{"formula": "(1 1 0)-oriented Y3Cu3Sb4 surface", "sg": "I-43d", "case": "outermost layer half a layer of Sb, subsurface YCu, from the bulk band edges", "xc": "r2SCAN", "E_vac − E_VBM [eV]": 4.8}
{"formula": "LuAsO4", "sg": "I41/amd", "case": "(101) surface, ending in Lu over 2 O, from the bulk band edges", "xc": "HSE06", "E_vac − E_VBM [eV]": 7.2}
{"formula": "SrRh2F11", "sg": "I4/mcm", "case": "(110) surface, ending in 4 F over Rh2F3 (out of Rh2F4) and 4 F, from the bulk band edges", "xc": "HSE06", "E_vac − E_VBM [eV]": 9.1}
{"formula": "Cd2SeTe", "sg": "Cm", "case": "(010) surface, 11.1 Å film", "xc": "MS-B86bl", "E_vac − E_VBM [eV]": 5.4}
{"formula": "(0001)-oriented Mg3Ta6O11 surface", "sg": "P-3m1", "case": "outermost layer half a layer of Mg, subsurface Mg and 3 O, from the bulk band edges", "xc": "r2SCAN", "E_vac − E_VBM [eV]": 3.5}
{"formula": "(0001)-oriented SrCaCu2As2 surface", "sg": "P-3m1", "case": "outermost layer half a layer of Sr, subsurface CuAs, from the bulk band edges", "xc": "HSE06", "remark": "The ionisation energy lies outside the usual range, so it may be wrong", "E_vac − E_VBM [eV]": 1.7}
{"formula": "(0 1 0)-oriented Li2CdSnS4 surface", "sg": "Pmn21", "xc": "r2SCAN", "E_vac − E_VBM [eV]": 6.3}
{"formula": "(0 0 1)-oriented CsNdTe4 surface", "sg": "P4/nbm", "xc": "r²SCAN+rVV10", "remark": "4f levels left out", "E_vac − E_VBM [eV]": 1.4}
{"formula": "(0 1 0)-oriented K5AuCl4 surface", "sg": "C2/m", "case": "6.7 Å thick film", "xc": "HISS+SOC", "E_vac − E_VBM [eV]": 5.0}
{"formula": "aluminum telluride (Al2Te3)", "sg": "Cc", "case": "(0 1 0) surface plane, 12.7 Å thick film", "xc": "sX-LDA", "E_vac − E_VBM [eV]": 5.6}
{"formula": "(1 0 0)-oriented Cd3Zn2S5 surface", "sg": "C2", "case": "13.4 Å thick film", "xc": "LDA", "E_vac − E_VBM [eV]": 6.0}
{"formula": "(1 0 0)-oriented CuAuSe4 surface", "sg": "P21/m", "case": "outermost layer Cu, subsurface Se, from the bulk band edges", "xc": "r2SCAN", "E_vac − E_VBM [eV]": 4.6}
{"formula": "palladium(II) oxychloride (Pd2OCl2)", "sg": "I41/amd", "case": "(1 0 1) surface plane, outermost layer Cl, subsurface O, from the bulk band edges", "xc": "r2SCAN", "E_vac − E_VBM [eV]": 6.2}
{"formula": "zinc azide (Zn(N3)2)", "sg": "C2", "case": "(2 0 -1) surface plane, outermost layer half a layer of N, subsurface N, from the bulk band edges", "xc": "HSE06", "E_vac − E_VBM [eV]": 7.3}
{"formula": "GdY15O24", "sg": "C2", "case": "(001) surface, ending in YO2 over O, 2 Y, O, YO2, YO3 and GdY, from the bulk band edges", "xc": "HSE06", "E_vac − E_VBM [eV]": 5.9}
{"formula": "(1 1 0)-oriented Mg3ZnSe4 surface", "sg": "P-43m", "case": "outermost layer Mg2Se2, subsurface MgZnSe2, from the bulk band edges", "xc": "r²SCAN+rVV10", "E_vac − E_VBM [eV]": 6.3}
{"formula": "(11-22)-oriented SrSnTeO6 surface", "sg": "P312", "case": "outermost layer O, subsurface O, from the bulk band edges", "xc": "HSE06", "E_vac − E_VBM [eV]": 8.5}
{"formula": "(0 1 0)-oriented MgSn5Te6 surface", "sg": "C2/m", "case": "outermost layer Sn2Te2, subsurface MgSnTe2, from the bulk band edges", "xc": "r²SCAN+rVV10", "E_vac − E_VBM [eV]": 4.5}
{"formula": "BiInTe3", "sg": "P21/m", "case": "sheet, 2 layers", "xc": "HSE06+D3", "E_vac − E_VBM [eV]": 5.4}
{"formula": "(1 0 0)-oriented LaMn2O5 surface", "sg": "Pbam", "case": "outermost layer LaO2, subsurface MnO2, from the bulk band edges", "xc": "HSE06", "E_vac − E_VBM [eV]": 6.0}
{"formula": "(1 0 2)-oriented Co2V2O5(SeO3)2 surface", "sg": "P21/m", "case": "outermost layer O, subsurface O, 3 O, O4Se, Co2V2O2 and Se, from the bulk band edges", "xc": "r²SCAN+U", "E_vac − E_VBM [eV]": 6.7}
{"formula": "thallium iodide (TlI)", "sg": "Cmcm", "case": "(0 0 1) surface plane, outermost layer TlI, subsurface TlI, from the bulk band edges", "xc": "HSE06", "E_vac − E_VBM [eV]": 5.8, "experiment": "TlI (Cmcm): surface ionisation energy = 5.6 eV (photoelectric emission)"}
{"formula": "Cs2PtH6", "sg": "Fm-3m", "case": "(111) surface, ending in Cs over 3 H, from the bulk band edges", "xc": "r2SCAN", "E_vac − E_VBM [eV]": 5.1}
{"formula": "(1 1 0)-oriented cubic lanthanum oxide surface", "case": "outermost layer La4O6, subsurface LaO2, from the bulk band edges", "xc": "HSE06", "E_vac − E_VBM [eV]": 5.0}
{"formula": "Sr6BiAl(BO3)6", "sg": "R-3", "case": "(3-2-12) surface", "xc": "r2SCAN", "E_vac − E_VBM [eV]": 5.3}
{"formula": "copper(I) thiocyanate (CuSCN)", "sg": "P63mc", "case": "(10-10) surface plane, outermost layer CuSCN, subsurface CuSCN, from the bulk band edges", "xc": "r2SCAN", "E_vac − E_VBM [eV]": 4.9, "experiment": "CuSCN (P63mc): surface ionisation energy = 5.67 eV (film, UPS)"}
{"formula": "AuTlBr4", "sg": "C2/m", "case": "free-standing 2D crystal, layer number N = 1", "xc": "r²SCAN+rVV10", "E_vac − E_VBM [eV]": 6.8}
{"formula": "germanium monosulfide (GeS)", "sg": "P3m1", "case": "free-standing 2D crystal, 2L", "xc": "rVV10", "remark": "doubtful", "E_vac − E_VBM [eV]": 6.4, "experiment": "GeS (orthorhombic (GeS-type, Pnma)): surface ionisation energy = 5.7 eV (photoemission)"}
{"formula": "(0 1 0)-oriented Mg2HgTe3 surface", "sg": "Cc", "xc": "r²SCAN+rVV10", "E_vac − E_VBM [eV]": 5.9}
{"formula": "CoCrS2Br2", "case": "free-standing 2D crystal, +2% uniaxial strain along the shortest lattice vector", "xc": "LDA", "E_vac − E_VBM [eV]": 5.8}
{"formula": "barium tetragermanate (BaGe4O9)", "sg": "P321", "case": "(10-10) surface plane, outermost layer 2 O, subsurface BaGe2O, from the bulk band edges", "xc": "r2SCAN", "E_vac − E_VBM [eV]": 8.3}
{"formula": "InAl3Sb4", "sg": "P-43m", "case": "(100) surface, ending in Al (out of InAl) over 2 Sb, from the bulk band edges", "xc": "r²SCAN+rVV10", "E_vac − E_VBM [eV]": 5.3}